First-principles data

1. MgMn3Fe3P4 in P-6m2: DFT (r2SCAN) largest spin moment within a sphere 2.61 μB
2. Tl2AgCuF8 in P-1: r2SCAN+U largest spin moment within a sphere 0.76 μB
3. Sc3CrB7 in Cmcm: DFT (r2SCAN) largest spin moment within a sphere 1.33 μB
4. Ba3LuRu2O9 in P63/mmc: DFT (r2SCAN) largest spin moment within a sphere 1.35 μB, best other order less best altermagnet -88 meV per magnetic atom
5. InVO2 in C2/m: r2SCAN+U largest spin moment within a sphere 1.51 μB
6. Zr2FeRh in P4/mmm: DFT (r2SCAN) largest spin moment within a sphere 1.88 μB
7. C8H12MnN10O2 in Cc: r2SCAN+rVV10 largest spin moment within a sphere 4.20 μB, mean spin splitting in the top 1 eV of filled states 0.005 eV, mean spin splitting in the bottom 1 eV of empty states 0.011 eV, best other order less best altermagnet 0.5 meV per magnetic atom
8. CoNi4Zn in P4/mmm: DFT (r2SCAN) largest spin moment within a sphere 2.02 μB
9. Sc4TiGa5 in P4/mmm: DFT (r2SCAN) largest spin moment within a sphere 0.85 μB
10. HfCr6Ge6 in Amm2: DFT (r2SCAN) largest spin moment within a sphere 2.48 μB
11. monoclinic CuNb2O6: DFT (r2SCAN) largest spin moment within a sphere 0.69 μB, best other order less best altermagnet -2.9 meV per magnetic atom
12. Na3LiRu2O6 in C2/m: DFT (r2SCAN) largest spin moment within a sphere 1.12 μB
13. TlCoPuCl6 in Cc: r2SCAN+U largest spin moment within a sphere 4.72 μB, mean spin splitting in the top 1 eV of filled states 0.009 eV, mean spin splitting in the bottom 1 eV of empty states 0.014 eV, best other order less best altermagnet 0.1 meV per magnetic atom
14. C16H14CoN4O2S2 in P-1: r2SCAN+rVV10 largest spin moment within a sphere 2.47 μB
15. Sr2FeO4 in P21/c: r2SCAN+U largest spin moment within a sphere 3.01 μB, best other order less best altermagnet -9.0 meV per magnetic atom [experiment: Sr2FeO4 (I4/mmm): ordered moment = 3.5 μB (for Fe, the largest in a cycloid that falls to 1.9 μB, at 1.8 K, by neutron diffraction, on a powder)]
16. Ca2Co in C2/m: r2SCAN+rVV10 largest spin moment within a sphere 1.72 μB
17. BaCoN3 in Cmcm: DFT (r2SCAN) largest spin moment within a sphere 1.41 μB